Simulation summary

formula  space group  functional  bulk modulus K [GPa]  experiment
Hg5ZnSe5Te  #25  Stillinger-Weber (force field)  52  -
LiMg2FeTe4  #121  r²SCAN  32  -
Co4Cu5  #139  PBEsol  196  -
Cs2CaP2S6  #14  r²SCAN+rVV10  18  -
ZrNiSi2  #31  SevenNet-0 (machine-learned potential)  148  -
MnRuSi  #62  r²SCAN  159  -
Ta2VSi2C5  #156  PET-MAD-S 1.6 (machine-learned potential)  217  -
CdZn2Te3  #20  Stillinger-Weber (force field)  50  -
FeCoNi4Zn2C2  #139  PBEsol  232  -
Bi2GaTiVO9  Cm  r²SCAN+rVV10  87  -
Al4NP2As  #6  GFN1-xTB (tight binding)  71  -
half-Heusler ZrPtSn  -  PBEsol  149  -
wurtzite CuH  -  LDA  141  bulk modulus = 72 GPa (wurtzite, powder, equation of state from earlier experiment)
Mg(AsF6)2  #2  r²SCAN+rVV10  27  -
Sc2CoAs  #38  PBEsol  112  -
TaAs2  #12  r²SCAN  144  -